With WC, we obtain for Heusler Co₂FeGa (remark: doubtful: it includes the strain energy of another functional's geometry) a ΔH_f of -0.2 eV/atom. Measurements on it find a formation enthalpy of -103 kJ/mol (at 298 K, by direct synthesis calorimetry).
With r2SCAN meta-GGA, we obtain for clinopyroxene CaGe₂MgO₆ a 1D u_rms(Ca) at 0 K of 0.047 Å, a 1D u_rms(Mg) at 0 K of 0.056 Å, a 1D u_rms(Ge) at 0 K of 0.035 Å and a 1D u_rms(O) at 0 K of 0.056 Å.
With r2SCAN meta-GGA, we obtain for an Al_Si center (site 2 of 2) in trigonal C₅Si₂TiW₂ (P3m1, no. 156) (site fraction 1/8) a density of electronic states g(E) within roughly 0.4 eV on either side of the Fermi level of 0.351 states/eV per atom.
Calculations on R-3m CdCN2(01-12) on Fd-3m C(100) with r2SCAN+rVV10 yield a minimum atom–atom distance between film and substrate of 1.43 Å and an interface dipole potential of -0.94 eV.
With r2SCAN meta-GGA, we obtain for tetragonal Ba₃GaO₅ (I4/mcm, no. 140) an O 2p orbital occupancy per atom of 5.2 and a centre of gravity of the occupied O 2p states with respect to the Fermi energy of -1.24 eV.
With r2SCAN meta-GGA, we obtain for a (011)-oriented orthorhombic Be₂GeO₄ surface (Pnma, no. 62) a surface energy of 0.8 J m⁻².
With r2SCAN meta-GGA, we obtain for monoclinic Co₃CrP₄ (Pm, no. 6) a C46 of -6.1 GPa.
Calculations on a (110)-oriented tetragonal CoGa₂Ir surface (P4/mmm, no. 123) (t_film = 6.3 Å) with HSE06 hybrid DFT yield a density of electronic states g(E) within roughly 0.2 eV on either side of the Fermi level of 0.379 states/eV per atom, a spin polarization ratio near the Fermi energy of -9.81 % and a largest atomic spin magnetic moment of 1.872 μB.
With HSE06 hybrid DFT, we obtain for As on Ti's site in amorphous SrTiO3 (mean over sites) (remark: this method failed its lab check; a learned potential made the glass) an ε(+1/0) − E_v of 3.86 eV, an E_c − ε(+1/0) of 0.94 eV, an ε(0/−1) − E_v of 2.19 eV, an E_c − ε(0/−1) of 2.61 eV, an ε(+1/−1) − E_v of 3.03 eV and an E_c − ε(+1/−1) of 1.78 eV.
With r2SCAN with HSE06 band edges, we obtain for interstitial Se in MgZn7Se8 (F-43m) (in the growth that favours it most) a midgap formation energy of 2.23 eV.
With vdW-DF2, we obtain for tetragonal Cl₄K₂S (I4/mmm, no. 139) a softest optical mode frequency at q = 0 (negative if unstable) of 50.23 cm-1.
With DFT (PBEsol), we obtain for Ni2InSn3 (P42/mcm) a density of electronic states g(E) within roughly 0.4 eV on either side of the Fermi level of 0.365 states/eV per atom.
With r2SCAN+rVV10 and r2SCAN, we obtain for orthorhombic F₄Te (P2₁2₁2₁, no. 19) (remark: signs depend on the cell's orientation) a piezoelectric charge coefficient d14 of 1.0 pC/N, a piezoelectric charge coefficient d25 of 33.2 pC/N and a piezoelectric charge coefficient d36 of 7.5 pC/N.
With r2SCAN meta-GGA, we obtain for orthorhombic CoHf₄Ru₃ (Pmmm, no. 47) an orbital-resolved DOS at E_F for Hf 5d (eV⁻¹ per Hf atom) of 0.36, an orbital-resolved DOS at E_F for Co 3d (eV⁻¹ per Co atom) of 0.30 and an orbital-resolved DOS at E_F for Ru 4d (eV⁻¹ per Ru atom) of 0.17.
With r2SCAN meta-GGA, we obtain for tetragonal CsFHg (P4/nmm, no. 129) a softest optical mode frequency at q = 0 (negative if unstable) of 22.47 cm-1.
With r2SCAN meta-GGA, we obtain for hexagonal B₂Fe₅Ni₃Y₂ (P6mm, no. 183) a C11 of 257 GPa, a C12 of 80.0 GPa, a C13 of 95.7 GPa, a C33 of 318 GPa and a C44 of 79.3 GPa.
Calculations on the (F_O + Oᵢ) complex in corundum (Al₂O₃) with HSE06 hybrid DFT (remark: F_O–O_i(-1) has rearranged away from the named sites) yield a pairing energy (isolated defects minus complex) for E_F at midgap of 3.24 eV and a pairing energy (isolated defects minus complex) for E_F at the CBM of 2.49 eV.
Calculations on amorphous Si77Y18B5 oxide with r2SCAN+rVV10 (remark: a learned potential made the glass; this method failed its lab check; its conductivities tend to be low) yield a thermal conductivity (Allen-Feldman, 300 K) of 0.749 W/(m K) and a thermal diffusivity κ/(ρc) at room temperature of 0.409 mm²/s.
With r2SCAN meta-GGA, we obtain for orthorhombic CoIrRu (Imm2, no. 44) an average interband dielectric loss factor ε″ over the 800–2500 nm band of 73.
Calculations on I4/mmm In(101) on R-3m Sr3V2O8(0001) with r2SCAN+rVV10 (remark: this method failed a lab check: work of separation) yield an interfacial work of separation of 0.487 J m⁻².
With r2SCAN meta-GGA, we obtain for geikielite (MgTiO3) (R-3) a lowest formation energy of an A_B + B_A antisite defect pair of 1.46 eV.
Calculations on tetragonal Ni₂Sc₂Sn (P4/mbm, no. 127) with r2SCAN meta-GGA yield a ratio of absorption cross-section to particle volume for a small sphere suspended in water at wavelengths of 400 to 700 nm of 15 μm²/μm³ and a ratio of absorption cross-section to particle volume for a small sphere suspended in water at wavelengths of 700 to 1350 nm of 4.7 μm²/μm³.
With PET-MAD-S 1.6 (machine-learned potential), we obtain for cubic IrSbTe (P2₁3, no. 198) a ΔH_f of -0.5 eV/atom.
Calculations on trigonal O₈P₂PaRb₂ (P3̄, no. 147) with HSE06 hybrid DFT yield a maximum absolute site-projected moment within Pa spheres of 0.81 μB.
Calculations on tetragonal Ir₄MoSi₂W (P4/mmm, no. 123) with r2SCAN meta-GGA yield a mean atomic volume of 14 Å^3/atom.
With HSE06 hybrid DFT, we obtain for the (Be_Ga + Zn_Ga) complex in wurtzite GaN (P6₃mc, no. 186) an ε(−1/−2) − E_v of 1.05 eV and an E_c − ε(−1/−2) of 2.15 eV.
Calculations on electrons in ZnIn3AsSe4 (P1) with HSE06 + spin-orbit coupling yield a Seebeck coefficient α for a doping density of 1e+18/cm³ at 900 K of -382 μV/K, a Seebeck coefficient α for a doping density of 1e+19/cm³ at 900 K of -196 μV/K and a Seebeck coefficient α for a doping density of 1e+20/cm³ at 900 K of -69 μV/K.
Calculations on a (011)-oriented orthorhombic AsSeTi surface (Immm, no. 71) (Se termination above As) with r2SCAN meta-GGA yield a work function Φ of 5.1 eV.
With r2SCAN meta-GGA, we obtain for tetragonal IrNiRh (I4mm, no. 107) a mean atomic volume of 13 Å^3/atom.
With r2SCAN+rVV10, we obtain for monoclinic CrPS₃Te (C2/m, no. 12) a maximum phonon frequency of 599 cm-1, a highest zone-center longitudinal optical phonon frequency of 599 cm-1, a mean vibrational frequency of 244 cm-1, a Debye temperature θ_D from the average phonon frequency of 468 K, a maximum phonon gap of 117 cm-1 and a zero-point energy correction of 45.4 meV per atom.
Calculations on a Hᵢ center in triclinic Ba₃O₉Sb₂Sr (P1̄, no. 2) with r2SCAN with HSE06 band edges yield a no. of unpaired e⁻ (charge +1) of 0.00, a no. of unpaired e⁻ (charge 0) of 1 and a no. of unpaired e⁻ (charge -1) of 0.00.
Calculations on scheelite-type O₄VY with TM yield a harmonic mean of the directional hole effective masses of 2.277 m_0.